First-principles data

[G₀W₀@r2SCAN] α-Fe2O3 in R-3c, start: r²SCAN: band gap by G0W0 from r2SCAN = 2.40 eV, least direct gap within one spin by G0W0 from r2SCAN = 2.41 eV, splitting of the conduction edge between the spins by G0W0 from r2SCAN = 0.00 eV, splitting of the valence edge between the spins by G0W0 from r2SCAN = 0.00 eV [expt.: band gap = 2.2 eV (α, pure)]
[r2SCAN] CaCuP in F-43m, #216: density = 3.73 g/cm³, energy above competing phases = 349 meV/atom, cohesive energy = 3.77 eV/atom
[revPBE] c-boron phosphide, +2.25% [110]/[001] shear strain: hole mass (harmonic mean over directions) = 0.292 m_e
[PBEsol] TaNbCN in Pmm2 (remark: without LO-TO splitting): highest zone-center phonon = 621 cm-1
[PBE+D3] PbCd₄S₄Se in I-4m2, #119, (100)-plane biaxial strain: +3%, cell clamped out of plane: hole mass (harmonic mean over directions) = 1.565 m_e
[phonons alone in r2SCAN, at 300 K] Th₂Sb₂AsS in P4mm, #99: mean free path of electrons at 300 K in r2SCAN = 12.2 nm
[r2SCAN] LiAc2Rh3 in R-3m: density = 10.67 g/cm³, cohesive energy = 4.62 eV/atom, states at Fermi level = 0.45 per eV per atom
[r2SCAN] La₂Rh₃Si₅ in Ibam, #72: formation energy = -1.00 eV/atom
[LDA] MoSeTe in P-6m2, #187: calculated widest gap near the Fermi level = 0.590 eV, calculated gap between filled and empty levels = 0.590 eV
[PBEsol] delta-Ni2Al3 in P-3m1: density of states within about 0.2 eV of the Fermi level = 0.263 states/eV per atom, Drude plasma energy (mean over directions) = 5.385 eV, Drude plasma energy (in the basal plane) = 5.756 eV, Drude plasma energy (along c) = 4.555 eV, resistivity times mean free path, ρλ (mean over directions) = 13.38 10⁻¹⁶ Ω m², resistivity times mean free path, ρλ (in the basal plane) = 11.77 10⁻¹⁶ Ω m²
[PET-OMAD-S (machine-learned potential)] LiCu2Ge in Fm-3m: volume = 12.2 Å³/atom [expt.: volume = 12.78 Å³/atom (diffraction)]
[PBEsol with the coupling to phonons] In₃Pb₄ in R-3m, #166: Sommerfeld coefficient γ = 14.75 mJ/(mol K²)
[PBEsol] Al₃B₃N₅As in Amm2, #38 (remark: doubtful): hole mass (harmonic mean over directions) = 0.489 m_e
[HSE06] BaCa2F6 in Immm: calculated band gap = 8.87 eV
[r2SCAN+rVV10] Cs₂BaI₄ in Cc, #9: density = 4.62 g/cm³, energy above competing phases = 12 meV/atom, cohesive energy = 3.29 eV/atom [expt.: Cs2BaI4 (phase not stated): density = 4.5 g/cm³ (Eu-doped)]
[PBEsol] Na₂NiAlF₇ weberite, neutral lithium interstitial, 44-site supercell: net spin moment of the cell = 7 μB, largest spin moment on one atom = 1.506 μB